Computed values

With r2SCAN, we obtain for fcc Ir (Fm-3m) an a of 3.844 Å. Experimentally, it has a = 3.839 Å (293 K). With r2SCAN, we obtain for the interface between YRh and AlN(0001) an interface energy E_int of 1.53 J m-2. Calculations on K4RaU3O12 (R-3m, #166) with r2SCAN+SOC yield a SOC-induced valence-band spin splitting of 0.00 meV, a valence-band spin-splitting constant of 0.00 eV Å, a magnitude of the conduction-band spin splitting of 0.00 meV and a coefficient α of the linear-in-k spin splitting in the conduction band of 0.00 eV Å. With LDA, we obtain for MoCu3Co2 (P-6m2) a DOS within ~0.2 eV of E_F of 1.061 states/eV per atom, a spin polarisation of the electronic states near the Fermi level of -49.68 % and a largest on-site spin moment of 1.590 μ_B. With r2SCAN, we obtain for La8Cu2Au (C2/m) a cell volume per atom of 30.5 Å^3/atom. With r2SCAN, we obtain for L21 Ni2MnSb an absorptive part of the interband relative permittivity at 0.5 eV of 24, an absorptive part of the interband relative permittivity at 0.75 eV of 11, an absorptive part of the interband relative permittivity at 1 eV of 11, an absorptive part of the interband relative permittivity at 1.25 eV of 13, an absorptive part of the interband relative permittivity at 1.5 eV of 13 and an absorptive part of the interband relative permittivity at 2 eV of 11. With r2SCAN, we obtain for La2NiPdGe4 (Amm2, #38) a color coordinate L* of 74, an a* value of -1, a color parameter b* of 2 and a C* of 3. With r2SCAN, we obtain for Fe4Pd15Zn (P4/mmm) a worst-axis ρ_0λ of 14.6 ×10⁻¹⁶ Ω m² and a degree of transport spin polarisation of 62 %. Calculations on Zn3Ga4Ge3N10 (P21, #4) with HSE06 yield a theoretical bandgap energy of 3.04 eV. With r2SCAN+rVV10, we obtain for a (100)-oriented surface of CuSbTe (C2/m, #12) a surface energy σ of 0.18 J m-2. Calculations on a (011)-oriented surface of BaBi2O6 (Fddd, #70) (terminated by O over O and Bi, from the bulk band edges) with HSE06 yield a surface electron affinity of 5.56 eV. With r2SCAN, we obtain for CsBaF3 (C2/c, #15) a DOS effective mass m_d* of the conduction band of 0.51 m_e, a 300 K effective density of conduction-band states N_C of 9.1e+18 per cm³, a spacing of the two lowest CBs of 0.94 eV, a hole effective mass m_p* of 3.4 m_e, a m_dh* of 8.4 m_e and an effective density of states in the valence band at room temperature of 6.1e+20 per cm³. Calculations on GeP7 (P21/c) with HSE06+SOC yield an intrinsic carrier concentration at 600 K of 1.8e+15 per cm³ and an intrinsic carrier concentration at 900 K of 1.3e+17 per cm³. With HSE06 with r2SCAN's spin-orbit shift, we obtain for a ZrNCl/TiNBr van der Waals heterostructure a theoretical band gap of TiNBr of 1.60 eV and a theoretical band gap of ZrNCl of 2.88 eV. Calculations on electrons in Bi2Ge2O7 (C2/m) with r2SCAN+SOC yield a peak thermoelectric power factor per relaxation time at room temperature of 3.2 ×10¹⁰ W/(m K² s), a peak thermoelectric power factor per relaxation time at 600 K of 8.7 ×10¹⁰ W/(m K² s) and a peak thermoelectric power factor per relaxation time at 900 K of 15 ×10¹⁰ W/(m K² s). Calculations on a (0001)-oriented surface of D019 MoIr3 (4.4 Å thick layer) with PBEsol yield a DOS within ~0.2 eV of E_F of 1.094 states/eV per atom. Calculations on Pt5Sb2 (C2/c, #15) with r2SCAN yield a worst-axis ρ_0λ of 24.0 ×10⁻¹⁶ Ω m². Calculations on wolframite-type ZnMoO4 with PBEsol yield an E_form of -1.85 eV atom⁻¹. Experiment gives ZnMoO4 (P-1) a formation enthalpy of -1139.7 kJ/mol, or -1.9687 eV/atom. With r2SCAN, we obtain for Ti7MoN8 (Fm-3m, #225) a wavelength of the dip in R(λ) of 410 nm and a dip reflectivity R_dip of 19 %. Calculations on a film of MoO3(100) [Pnma] on BiOF(001) [P4/nmm] with r2SCAN+rVV10 with HSE06 band edges yield a valence band lineup (MoO3 measured from BiOF) of -1.80 eV and a conduction band lineup (MoO3 measured from BiOF) of -2.80 eV. Calculations on C7H10BrNO4S (P-1, #2) with r2SCAN+rVV10 yield a hole effective mass at 5° from the a axis of 2.5 m_e, a hole effective mass at 8° from the normal to the ac plane of 12 m_e and a hole effective mass at 8° from the c axis of 28 m_e. Calculations on Se on P's site in Ag2P3 (C2/m) (site 8j at 0.17 0.38 0.68) with r2SCAN with HSE06 band edges yield an ε(+/0) − E_v of 0.81 eV, a donor ionization energy (+/0) of 0.21 eV, an acceptor ionization energy (0/-) of 0.98 eV and an E_c − ε(0/-) of 0.04 eV. Calculations on hcp Tb with AM05 yield a cell volume per atom of 30.8 Å^3/atom. When Tb (P63/mmc) is measured, the volume is 31.97 Å³/atom (diffraction). With r2SCAN+rVV10, we obtain for MgZnSe2 (Pmn21) (at 300 K) a phonon thermal conductivity along the a axis of 14 W/m·K, a κ_ph ∥ b of 12 W/m·K and a κ_L along c of 12 W/m·K. With r2SCAN+rVV10, we obtain for La3P2Te (P-3m1, #164) a V_zz(P) of 0.55 ×10²¹ V/m², an EFG asymmetry parameter η at the P site of 0.00, a V_zz(Te) of 1.36 ×10²¹ V/m² and an EFG asymmetry parameter η at the Te site of 0.00. Calculations on a (11-20)-oriented surface of ordered ScTe0.5Se0.5 (R-3m, #166) (13.8 Å thick layer) with PBEsol yield a DOS within ~0.2 eV of E_F of 0.658 states/eV per atom. Calculations on VW4Al (C2/m, #12) with r2SCAN yield an Al quadrupolar coupling constant C_Q (absolute value) of 0.363 MHz and a highest Al NQR frequency of 0.101 MHz. With PBEsol, we obtain for ZrIrSi (Pnma, #62) a logarithmic average phonon frequency ω_log of 17.7 meV, a λ_L (clean limit) of 85 nm, a clean-limit coherence length of 101 nm, a superconducting gap variation over the Fermi surface of 29 % and a product λ⟨ω²⟩ of EPC constant and mean square phonon frequency of 293 meV². With r2SCAN with HSE06 band edges, we obtain for interstitial Li in Bi2O3 (P21/c) (in the growth that favours it most) (remark: further charges may be stable) an E_f(q = +1, E_F = E_VBM) of -1.16 eV. With r2SCAN+D4, we obtain for YCI (C2/m) a sliding energy barrier of 0.71 meV/Å² and a barrier height for layer gliding (at the higher-barrier gap where there are two) of 0.71 meV/Å². Calculations on In3CrO6 (Ia-3, #206) with r2SCAN yield a bulk modulus of 180 GPa. Calculations on AgAu5Al (P4/mmm, #123) with r2SCAN yield a density of states at the Fermi energy including spin-orbit interaction of 0.27 per eV per atom.